With r2SCAN+rVV10, we obtain for Hg(NH2)Cl (mercury(II) amidochloride) in No. 51 a highest phonon frequency of 3380 cm-1, a highest longitudinal phonon frequency at gamma of 3377 cm-1, a mean phonon frequency of 853 cm-1, a Debye temperature of the mean phonon frequency of 1636 K, a widest phonon gap of 1696 cm-1 and a zero point energy of 158.6 meV/atom.
Calculations on CaMnP2O7 (calcium manganese diphosphate) in No. 2 with r2SCAN+U yield a highest phonon frequency of 1225 cm-1, a highest longitudinal phonon frequency at gamma of 1225 cm-1, a mean phonon frequency of 479 cm-1, a Debye temperature of the mean phonon frequency of 918 K, a widest phonon gap of 176 cm-1 and a zero point energy of 89.0 meV/atom.
Calculations on Br3RbV in No. 185 with r2SCAN+U+rVV10 yield a highest phonon frequency of 260 cm-1, a highest longitudinal phonon frequency at gamma of 258 cm-1, a mean phonon frequency of 114 cm-1, a Debye temperature of the mean phonon frequency of 219 K, a widest phonon gap of 36 cm-1 and a zero point energy of 21.2 meV/atom.
With r²SCAN, we obtain for NiIn2S4 (nickel thioindate) in No. 74 a highest phonon frequency of 376 cm-1, a mean phonon frequency of 200 cm-1, a Debye temperature of the mean phonon frequency of 383 K, a widest phonon gap of 16 cm-1, a zero point energy of 37.2 meV/atom and an isochoric specific heat at 298 K of 0.383 J/(g K).
Calculations on BaCaP2Zn in No. 36 with r2SCAN+rVV10 yield a highest phonon frequency of 323 cm-1, a highest longitudinal phonon frequency at gamma of 323 cm-1, a mean phonon frequency of 176 cm-1, a Debye temperature of the mean phonon frequency of 338 K, a widest phonon gap of 0 cm-1 and a zero point energy of 32.7 meV/atom.
With r²SCAN, we obtain for BaGe4O9 (barium tetragermanate) in No. 150 a highest phonon frequency of 921 cm-1, a mean phonon frequency of 405 cm-1, a Debye temperature of the mean phonon frequency of 778 K, a widest phonon gap of 72 cm-1, a zero point energy of 75.4 meV/atom and an isochoric specific heat at 298 K of 0.437 J/(g K).
With r2SCAN+U+rVV10, we obtain for As4F18Fe in No. 14 a highest phonon frequency of 776 cm-1, a highest longitudinal phonon frequency at gamma of 776 cm-1, a mean phonon frequency of 321 cm-1, a Debye temperature of the mean phonon frequency of 617 K, a widest phonon gap of 22 cm-1 and a zero point energy of 59.8 meV/atom.
Calculations on Ba4In2S5Te2 in No. 127 with r2SCAN+rVV10 yield a highest phonon frequency of 359 cm-1, a highest longitudinal phonon frequency at gamma of 359 cm-1, a mean phonon frequency of 137 cm-1, a Debye temperature of the mean phonon frequency of 263 K, a widest phonon gap of 80 cm-1 and a zero point energy of 25.5 meV/atom.
Calculations on Ca4F5N in No. 71 with r²SCAN yield a highest phonon frequency of 559 cm-1, a highest longitudinal phonon frequency at gamma of 558 cm-1, a mean phonon frequency of 259 cm-1, a Debye temperature of the mean phonon frequency of 496 K, a widest phonon gap of 0 cm-1 and a zero point energy of 48.1 meV/atom.
Calculations on Ni2O4Pd in No. 65 with r2SCAN+U yield a highest phonon frequency of 642 cm-1, a highest longitudinal phonon frequency at gamma of 640 cm-1, a mean phonon frequency of 364 cm-1, a Debye temperature of the mean phonon frequency of 699 K, a widest phonon gap of 0 cm-1 and a zero point energy of 67.8 meV/atom.
With r²SCAN, we obtain for Hf5Si4 in No. 92 a highest phonon frequency of 414 cm-1, a mean phonon frequency of 214 cm-1, a Debye temperature of the mean phonon frequency of 410 K, a widest phonon gap of 65 cm-1, a zero point energy of 39.8 meV/atom and an isochoric specific heat at 298 K of 0.201 J/(g K).
With r²SCAN, we obtain for Cl6CuRb2Rh in No. 225 a highest phonon frequency of 311 cm-1, a mean phonon frequency of 133 cm-1, a Debye temperature of the mean phonon frequency of 255 K, a widest phonon gap of 46 cm-1, a zero point energy of 24.7 meV/atom and an isochoric specific heat at 298 K of 0.434 J/(g K).
Calculations on Au2BaSiTe4 in No. 23 with r2SCAN+rVV10 (remark: may be too low, without LO-TO splitting) yield a highest phonon frequency of 361 cm-1.
With r²SCAN, we obtain for Hf2Al in I4/mcm a highest phonon frequency of 419 cm-1, a mean phonon frequency of 168 cm-1, a Debye temperature of the mean phonon frequency of 323 K, a widest phonon gap of 82 cm-1, a zero point energy of 31.3 meV/atom and an isochoric specific heat at 298 K of 0.182 J/(g K).
With r²SCAN, we obtain for MgZnSeS in R3m a highest phonon frequency of 387 cm-1, a highest longitudinal phonon frequency at gamma of 387 cm-1, a mean phonon frequency of 201 cm-1, a Debye temperature of the mean phonon frequency of 386 K, a widest phonon gap of 18 cm-1 and a zero point energy of 37.4 meV/atom.
Calculations on Mn2As (dimanganese arsenide) in No. 129 with r²SCAN yield a highest phonon frequency of 267 cm-1, a mean phonon frequency of 159 cm-1, a Debye temperature of the mean phonon frequency of 305 K, a widest phonon gap of 0 cm-1, a zero point energy of 29.6 meV/atom and an isochoric specific heat at 298 K of 0.384 J/(g K).
With r2SCAN+rVV10, we obtain for B2H11LiN2 in No. 14 a highest phonon frequency of 3511 cm-1, a mean phonon frequency of 1226 cm-1, a Debye temperature of the mean phonon frequency of 2353 K, a widest phonon gap of 894 cm-1, a zero point energy of 228.1 meV/atom and an isochoric specific heat at 298 K of 2.18 J/(g K).
With r2SCAN+rVV10, we obtain for Cs2CuCl4 (cesium tetrachlorocuprate(II)) in No. 62 a highest phonon frequency of 328 cm-1, a highest longitudinal phonon frequency at gamma of 320 cm-1, a mean phonon frequency of 119 cm-1, a Debye temperature of the mean phonon frequency of 229 K, a widest phonon gap of 90 cm-1 and a zero point energy of 22.2 meV/atom.
With r²SCAN, we obtain for ordered Ga0.75Al0.25N in No. 8 a highest phonon frequency of 796 cm-1, a highest longitudinal phonon frequency at gamma of 796 cm-1, a mean phonon frequency of 448 cm-1, a Debye temperature of the mean phonon frequency of 859 K, a widest phonon gap of 76 cm-1 and a zero point energy of 83.3 meV/atom.
Measurements on Pb0.50Sn0.50Te (alloy, NaCl structure, Fm-3m) find a Debye temperature of 181.7 K (from elastic constants, from room-temperature elastic constants). With r2SCAN+rVV10, we obtain for PbSnTe2 in R-3m a highest phonon frequency of 135 cm-1, a highest longitudinal phonon frequency at gamma of 126 cm-1, a mean phonon frequency of 73 cm-1, a Debye temperature of the mean phonon frequency of 140 K, a widest phonon gap of 0 cm-1 and a zero point energy of 13.5 meV/atom.
Calculations on CrLi2O4V in No. 12 with r2SCAN+U yield a highest phonon frequency of 687 cm-1, a highest longitudinal phonon frequency at gamma of 679 cm-1, a mean phonon frequency of 386 cm-1, a Debye temperature of the mean phonon frequency of 741 K, a widest phonon gap of 0 cm-1 and a zero point energy of 71.9 meV/atom.
In experiments on BaCu2SnS4 (P3121), the Debye temperature is 275 K (from the low-temperature heat capacity, on a polycrystal). With r²SCAN, we obtain for BaCu2SnS4 (copper barium tin sulfide) in No. 152 a highest phonon frequency of 365 cm-1, a highest longitudinal phonon frequency at gamma of 365 cm-1, a mean phonon frequency of 174 cm-1, a Debye temperature of the mean phonon frequency of 333 K, a widest phonon gap of 31 cm-1 and a zero point energy of 32.3 meV/atom.
With r²SCAN, we obtain for B2K2S7 in No. 15 a highest phonon frequency of 749 cm-1, a mean phonon frequency of 302 cm-1, a Debye temperature of the mean phonon frequency of 579 K, a widest phonon gap of 149 cm-1, a zero point energy of 56.1 meV/atom and an isochoric specific heat at 298 K of 0.683 J/(g K).
Calculations on Au2F8Mg in No. 12 with r2SCAN+rVV10 yield a highest phonon frequency of 670 cm-1 and a highest longitudinal phonon frequency at gamma of 670 cm-1.